Computed values

lutetium (Lu) [P6<sub>3</sub>/mmc, hexagonal]
functional: PBE0
isotropic shear modulus: 40.3 GPa
isotropic Young's modulus: 95.0 GPa
isotropic Poisson's ratio: 0.178
elastic constant C11: 103 GPa
elastic constant C12: 34.0 GPa
elastic constant C13: 11.3 GPa
expt.: shear modulus = 27.1 GPa (hcp, 300 K), Young's modulus = 68.6 GPa (hcp, 300 K), Poisson's ratio = 0.261 (polycrystal, 295 K), C11 = 86.2 GPa (295 K, measured values compiled by Hearmon), C12 = 32 GPa (single crystal), C13 = 28.3 GPa (hcp, single crystal, 77.2 K)

smithsonite (zinc carbonate)
functional: PBE+D3
isotropic shear modulus: 52.1 GPa
isotropic Young's modulus: 137 GPa
isotropic Poisson's ratio: 0.317
elastic constant C11: 245 GPa
elastic constant C12: 114 GPa
elastic constant C13: 77.0 GPa